First-principles data

crystal; space group; case; method; result; experiment
orthorhombic CrO(PO4); Pnma, #62; -; r2SCAN+U; "phonon entropy Sph(50 K) 7.7 J/(mol K); phonon entropy Sph(100 K) 27.3 J/(mol K); phonon entropy Sph(200 K) 70.7 J/(mol K); phonon entropy Sph(298 K) 109.9 J/(mol K); phonon entropy Sph(600 K) 202.3 J/(mol K); phonon entropy Sph(1000 K) 283.5 J/(mol K)"; -
orthorhombic RbPa2S5; Immm, #71; -; r2SCAN+rVV10; "E_above_hull 0.0 meV/atom; cohesive energy 5.60 eV per atom; DOS(EF) 0.28 per eV per atom; bare Sommerfeld coefficient 5.28 mJ/(mol K²); D_calc 5.82 g cm⁻³; formation enthalpy with spin-orbit coupling -1.873 eV per atom"; -
monoclinic HfNbNiSi2; C2/m, #12; -; r²SCAN; "E_above_hull 31 meV/atom; cohesive energy 6.17 eV per atom; DOS(EF) 0.44 per eV per atom; bare Sommerfeld coefficient 5.15 mJ/(mol K²); D_calc 8.67 g cm⁻³; formation enthalpy with spin-orbit coupling -0.817 eV per atom"; -
ScZrCu; C2/m; -; r²SCAN; "E_above_hull 61 meV/atom; cohesive energy 4.66 eV per atom; DOS(EF) 0.78 per eV per atom; bare Sommerfeld coefficient 5.55 mJ/(mol K²); D_calc 5.71 g cm⁻³"; -
tetragonal Ni5Al4Ge; P4/mmm, #123; -; PBEsol+DMFT; electronic specific heat coefficient Cel/T 9.22 mJ/(mol K²); -
cubic Ti4Ni3PtGe4; P-43m, #215; -; r²SCAN; "average linear CTE at 300 K 7.693 ×10⁻⁶ K⁻¹; Grüneisen parameter at 300 K 1.526; isobaric heat capacity at 300 K 275.5 J/(mol K); entropy at 298.15 K 322.0 J/(mol K)"; -
cubic Co3RuAl4; Im-3m, #229; -; PBEsol+DMFT; electronic specific heat coefficient Cel/T 5.944 mJ/(mol K²); -
NaCl-type indium phosphide (InP); -; -; LDA; "average linear CTE at 300 K 16.90 ×10⁻⁶ K⁻¹; Grüneisen parameter at 300 K 2.237; isobaric heat capacity at 300 K 49.94 J/(mol K); entropy at 298.15 K 73.22 J/(mol K)"; "InP (F-43m): Grüneisen parameter 0.6 (high-temperature value, thermal expansion), standard entropy 59.8 J/(mol K) (298.15 K, evaluated compilation); InP (cubic, F-43m): heat capacity 45.44 J/(mol K); InP (zincblende, F-43m): linear thermal expansion coefficient 4.5 10⁻⁶/K (298 K)"
beta-diniobium carbide (Nb2C); -; -; r²SCAN; "phonon entropy Sph(50 K) 2.7 J/(mol K); phonon entropy Sph(100 K) 15.0 J/(mol K); phonon entropy Sph(200 K) 41.7 J/(mol K); phonon entropy Sph(298 K) 63.0 J/(mol K); phonon entropy Sph(600 K) 108.9 J/(mol K); phonon entropy Sph(1000 K) 145.2 J/(mol K)"; Nb2C (Co2N type): standard entropy 15.3 cal/(mol K) (298 K)
AgMg2AlS4; I-42m; -; r²SCAN; "phonon entropy Sph(50 K) 28.0 J/(mol K); phonon entropy Sph(100 K) 73.6 J/(mol K); phonon entropy Sph(200 K) 159.2 J/(mol K); phonon entropy Sph(298 K) 224.8 J/(mol K); phonon entropy Sph(600 K) 354.4 J/(mol K); phonon entropy Sph(1000 K) 454.4 J/(mol K)"; -
cubic Sc4Sb3Se; Pm-3m, #221; -; PBEsol; "lowest zone-centre optic mode frequency (negative when imaginary) 65.61 cm⁻¹; average linear CTE at 300 K 13.00 ×10⁻⁶ K⁻¹; Grüneisen parameter at 300 K 1.733; isobaric heat capacity at 300 K 195.36 J/(mol K); entropy at 298.15 K 282.88 J/(mol K)"; -
trigonal MnFe (10-10); P-3m1, #164; thickness t = 4.2 Å; PBEsol+DMFT; electronic specific heat coefficient Cel/T 29.88 mJ/(mol K²); -
Pr3Al4Si6; P-3m1; -; r²SCAN; "E_above_hull 19 meV/atom; DOS(EF) 0.29 per eV per atom; bare Sommerfeld coefficient 9.0 mJ/(mol K²); D_calc 4.21 g cm⁻³"; -
tetragonal Y2ScPd9; P4/mmm, #123; -; r²SCAN; "E_above_hull 4 meV/atom; cohesive energy 4.97 eV per atom; DOS(EF) 0.42 per eV per atom; bare Sommerfeld coefficient 11.9 mJ/(mol K²); D_calc 9.79 g cm⁻³"; -
orthorhombic CaZn5Al2; Immm, #71; -; r²SCAN; "E_above_hull 79 meV/atom; cohesive energy 2.24 eV per atom; DOS(EF) 0.25 per eV per atom; bare Sommerfeld coefficient 4.72 mJ/(mol K²); D_calc 4.92 g cm⁻³"; -
tetragonal PdPtNi8; P4/m, #83; -; PBEsol+DMFT; electronic specific heat coefficient Cel/T 173.1 mJ/(mol K²); -
triclinic Y2V2O7; P-1, #2; -; r2SCAN+U; "heat capacity Cv at 50 K 31 J/(mol K); heat capacity Cv at 100 K 88 J/(mol K); heat capacity Cv at 200 K 167 J/(mol K); heat capacity Cv at 298 K 209 J/(mol K); heat capacity Cv at 600 K 253 J/(mol K); heat capacity Cv at 1000 K 266 J/(mol K)"; -
tetragonal ordered BaPbTa0.5Nb1.5O6; I4mm, #107; -; PBEsol+DMFT; electronic specific heat coefficient Cel/T 10.77 mJ/(mol K²); -
tetragonal MgRh5Ga4; P4/mmm, #123; -; r²SCAN; "E_above_hull 34 meV/atom; cohesive energy 4.77 eV per atom; DOS(EF) 0.19 per eV per atom; bare Sommerfeld coefficient 4.4 mJ/(mol K²); D_calc 9.88 g cm⁻³"; -
tetragonal Ni9SbSn2; P4/mmm, #123; -; PBEsol+DMFT; electronic specific heat coefficient Cel/T 11.71 mJ/(mol K²); -
MgTi2C; R3m; -; PBEsol+DMFT; electronic specific heat coefficient Cel/T 7.012 mJ/(mol K²); -
tetragonal La4Sn2As; I-42d, #122; -; r²SCAN; "E_above_hull 44 meV/atom; cohesive energy 4.70 eV per atom; DOS(EF) 0.76 per eV per atom; bare Sommerfeld coefficient 12.60 mJ/(mol K²); D_calc 6.40 g cm⁻³; formation enthalpy with spin-orbit coupling -1.112 eV per atom"; -
cubic TaFeRhAl; F-43m, #216; -; r²SCAN; "E_above_hull 71 meV/atom; cohesive energy 5.97 eV per atom; DOS(EF) 0.32 per eV per atom; bare Sommerfeld coefficient 3.04 mJ/(mol K²); D_calc 10.81 g cm⁻³; formation enthalpy with spin-orbit coupling -0.560 eV per atom"; -
orthorhombic CaAg2SnSe4; Imma, #74; -; r²SCAN; "E_above_hull 86 meV/atom; cohesive energy 3.36 eV per atom; DOS(EF) 0.41 per eV per atom; bare Sommerfeld coefficient 7.68 mJ/(mol K²); D_calc 6.12 g cm⁻³; formation enthalpy with spin-orbit coupling -0.711 eV per atom"; -